First-principles data

[GGA-PBE] BeZnSe2 [R3m]: average electron effective mass = 0.16 m_0
[r2SCAN+rVV10] TlSmSe2 [R-3m]: average electron effective mass = 0.72 m_0
[r2SCAN+rVV10] 2H-cadmium iodide [P-3m1, No. 164]: average electron effective mass = 0.53 m_0
[LAK] CaBe2N2 [I4/mcm]: average electron effective mass = 0.54 m_0
[revPBE+D3(BJ)] Sn4TeS3Se4 [P3m1, No. 156], nanosheet, 1 layer: average electron effective mass = 0.33 m_0
[r²SCAN] wurtzite zinc sulfide [P63mc, No. 186], at 2.5 GPa: average electron effective mass = 0.20 m_0; vs measured: ZnS (P63mc) at ambient pressure: electron mass = 0.28 m_e (experimental value quoted from Madelung's 1992 compilation)
[GGA-PBEsol] Rb2NaRhF6 [Fm-3m, No. 225]: average electron effective mass = 1.84 m_0
[r²SCAN] BaAlGeH [P3m1, No. 156]: average electron effective mass = 0.46 m_0